With PBEsol, we obtain for Y2VBiO8 in I-4m2 an elastic constant C33 of 275.9 GPa, an elastic constant C44 of 32.49 GPa, a polycrystalline Poisson's ratio ν (Hill average) of 0.352, a polycrystalline longitudinal sound velocity of 5.759 km/s, a v_t (polycrystal) of 2.752 km/s and a Debye characteristic temperature from elastic data of 379.2 K.

Experiment gives Sb (R-3m) a C33 of 44.5 GPa (single crystal, ultrasonic pulse echo), a C44 of 39.6 GPa (trigonal, single crystal, 298 K) and a C66 of 34.2 GPa (single crystal, 298 K). With HSE06+D3, we obtain for rhombohedral Sb in R-3m an elastic constant C33 of 62.5 GPa, an elastic constant C44 of 61.1 GPa and an elastic constant C66 of 47.4 GPa.

With PBE0, we obtain for palmierite-type Sr3(PO4)2 an elastic constant C33 of 186 GPa, an elastic constant C44 of 41.5 GPa and an elastic constant C66 of 41.5 GPa.

With rVV10, we obtain for SnPtS2Se2 in P-3m1 an elastic constant C33 of 32.07 GPa, an elastic constant C44 of 13.70 GPa and a polycrystalline Poisson's ratio ν (Hill average) of 0.289.

Measurements on YMg (Pm-3m) find a C44 of 39 GPa. Calculations on B2 YMg in Pm-3m with rVV10 yield an elastic constant C33 of 53.6 GPa, an elastic constant C44 of 39.3 GPa and an elastic constant C66 of 39.3 GPa.

With PBEsol, we obtain for Ca2PdAuP2 in P-6m2 an elastic constant C33 of 96.54 GPa, an elastic constant C44 of 32.08 GPa, a Drude ħω_p (rms average over x, y and z) of 4.057 eV, a Drude ħω_p (ab-plane component) of 4.966 eV, a ρ_0λ averaged over transport directions of 25.49 10⁻¹⁶ Ω m² and a basal-plane resistivity scaling figure of merit (ρ_0λ) of 17.05 10⁻¹⁶ Ω m².

With MS2, we obtain for Cr2GeC MAX phase in P63/mmc an elastic constant C33 of 300 GPa, an elastic constant C44 of 115 GPa and an elastic constant C66 of 80.1 GPa.

Calculations on Sr2MgH6 in P-3m1 with PBEsol yield an elastic constant C33 of 97.88 GPa, an elastic constant C44 of 42.99 GPa, a polycrystalline Poisson's ratio ν (Hill average) of 0.172, a polycrystalline longitudinal sound velocity of 5.630 km/s, a v_t (polycrystal) of 3.544 km/s and a Debye characteristic temperature from elastic data of 511.7 K.